Calculated properties

crystal  space group  case  functional  remark  result  experiment
CsBa2LaBr8  Pmmm  -  r²SCAN+rVV10  -  convex hull distance ΔE_hull 75 meV atom⁻¹; cohesive energy 4.10 eV per atom; calculated density 4.37 g cm⁻³  -
epsilon-Au3In  -  +1.5% equibiaxial strain in (001)  MS0  -  mean atomic volume 17.8 Å³ per atom  unstrained Au3In (Pmmn): volume = 17.98 Å³/atom (diffraction)
chalcopyrite zinc silicon diphosphide  I-42d  p-type conduction  r²SCAN + spin-orbit coupling  -  Seebeck coefficient S at T = 600 K and doping concentration 1e+18 cm⁻³ 624 μV/K; Seebeck coefficient S at T = 600 K and doping concentration 1e+19 cm⁻³ 428 μV/K; Seebeck coefficient S at T = 600 K and doping concentration 1e+20 cm⁻³ 247 μV/K; Seebeck coefficient S at T = 600 K and doping concentration 1e+21 cm⁻³ 102 μV/K  -
Mn7Se8  C2/m  -  DFT (PBEsol)  -  bulk modulus 48 GPa  -
Sr4Y2(Se2)(P2Se6)Se4  P2_1  -  DFT (r2SCAN)  -  calculated density 4.19 g cm⁻³; energy above the convex hull of competing phases 63 meV atom⁻¹; cohesive energy 4.17 eV per atom  -
Na2MgSn2Se6  C2/m  -  r²SCAN+rVV10  -  E_f -0.91 eV per atom  -
Mg2Zr2PdPt3  Imm2  -  DFT (r2SCAN)  -  calculated bandgap 0.00 eV  -
ScB3N4  P-43m  -  PET-MAD-S 1.6 (machine-learned potential)  -  Voigt–Reuss–Hill shear modulus 90.67 GPa; isotropic Young's modulus in the Voigt–Reuss–Hill (VRH) scheme 243.2 GPa; C11 399.9 GPa; C12 182.7 GPa; C44 80.37 GPa; Voigt-Reuss-Hill Poisson ratio ν_VRH 0.341  -
Sb3Te2  R-3m  -  r²SCAN+rVV10  -  plasma frequency anisotropy ωp,mid/ωp,max along the principal axes 1; solar absorption efficiency of a flat surface 34 %; daylight transmittance at a film thickness of 10 nm 8 %; −ε1/ε2 at 633 nm 0.18; reflectance at 633 nm 71 %; reflectance contrast between polarisations at 633 nm 6 points  -
Ag2SiO3 (silver metasilicate)  P2_12_12_1  p-type conduction  r²SCAN + spin-orbit coupling  The undoped crystal's own electrons and holes change the coefficient by 10 μV/K or more up to 10¹⁹ per cm³ at 900 K, and the second set's often at heavier doping and lower temperature too. Those values, of which some even have their sign reversed, hang on the gap, and on giving electrons and holes the same relaxation time. r2SCAN usually makes a gap too narrow. HSE06 gives these bands a gap of 2.00 eV  Seebeck coefficient S at T = 600 K and doping concentration 1e+18 cm⁻³ 724 μV/K; Seebeck coefficient S at T = 600 K and doping concentration 1e+19 cm⁻³ 528 μV/K; Seebeck coefficient S at T = 600 K and doping concentration 1e+20 cm⁻³ 331 μV/K; Seebeck coefficient S at T = 600 K and doping concentration 1e+21 cm⁻³ 148 μV/K  -
CaZnBr2  R-3m  -  DFT (r2SCAN)  doubtful: two programs disagree under PBEsol  length of lattice vector c 29.16 Å  -
CoRu4Ir  Amm2  -  DFT (r2SCAN)  -  Drude plasma frequency 4.88 eV; root-mean-square Fermi velocity 3.75 ×10⁵ m/s; interconnect figure of merit ρλ 8.66 ×10⁻¹⁶ Ω m²; ωp,min 3.20 eV; plasma frequency along the direction where it is highest 6.26 eV; resistivity–mean free path product along the best axis 5.88 ×10⁻¹⁶ Ω m²  -
KLi2SbS4  I-42m  (101)-oriented surface  band alignment in G0W0 (on r²SCAN's bands)  about 1.4 eV more on a face of like energy  surface ionisation potential of the most stable crystal face from one-shot GW 6.41 eV; G0W0 electron affinity of the most stable surface 2.32 eV  -
pentahydroborite (CaB2O(OH)6·2H2O)  -  p-type conduction  r²SCAN + spin-orbit coupling  The holes are so heavy that they may hop rather than move in bands, which the calculation assumes  Seebeck coefficient S at T = 900 K and doping concentration 1e+18 cm⁻³ 829 μV/K; Seebeck coefficient S at T = 900 K and doping concentration 1e+19 cm⁻³ 630 μV/K; Seebeck coefficient S at T = 900 K and doping concentration 1e+20 cm⁻³ 432 μV/K; Seebeck coefficient S at T = 900 K and doping concentration 1e+21 cm⁻³ 235 μV/K  -
YFe4Ge2  P4_2/mnm  -  DFT (r2SCAN)  -  average Y Bader charge 1.64 e; average Fe Bader charge 0.06 e; average Ge Bader charge -0.94 e  -
BaW2TeO9  P21  N on O's site, site 2a at 0.21 0.68 0.06, in the growth that favours it most  r²SCAN with HSE06 band edges  -  formation energy with the Fermi level at midgap 3.42 eV  -
MgMn2(PO4)2  P-1  -  r²SCAN+U  -  mean Mg on-site force constant 164 N/m; mean Mn on-site force constant 144 N/m; mean P on-site force constant 1007 N/m; mean O on-site force constant 336 N/m  -
AuZn5  P-62m  -  PET-MAD-S 1.6 (machine-learned potential)  -  E_f -0.13 eV per atom  -
Ba3Sb2F  Cmcm  -  r²SCAN+rVV10  -  interband imaginary permittivity ε″ at 0.5 eV 4.5; interband imaginary permittivity ε″ at 0.75 eV 4.3; interband imaginary permittivity ε″ at 1 eV 5.1; interband imaginary permittivity ε″ at 1.25 eV 2.8; interband imaginary permittivity ε″ at 1.5 eV 2.4; interband imaginary permittivity ε″ at 2 eV 3.0  -
Ba3Tm2ReO9  P-3m1  -  DFT (r2SCAN)  -  Ba 5d projected DOS at the Fermi level (states/eV per Ba atom) 0.035; Tm 5d projected DOS at the Fermi level (states/eV per Tm atom) 0.043; Re 5d projected DOS at the Fermi level (states/eV per Re atom) 1.06; O 2p projected DOS at the Fermi level (states/eV per O atom) 0.073  -
Hf2Rh3Sn2  R3m  -  DFT (r2SCAN)  -  mean atomic volume 18.4 Å³ per atom  -
Li2TaBiO6  R3  shear strain of +3% between the [0001] and [11-20] directions  hybrid DFT (HSE06)  -  calculated direct band gap 3.139 eV; median photon energy of the optical transitions 7.535 eV  -
TaRu(101) (P4/mmm) on Hf2Si(001) (I4/mcm), fit 2  -  -  r²SCAN+rVV10  -  work of separation (WoS) 4.28 J m⁻²; d_min (film–substrate) 2.60 Å; work function of the film minus that of the substrate 0.277 eV  -
Fr3Cs3H2F4  C2/m  -  r²SCAN+D3(BJ)-ATM  -  mean electronic dielectric constant ε∞ 2.572; polarization-averaged long-wavelength refractive index 1.604  -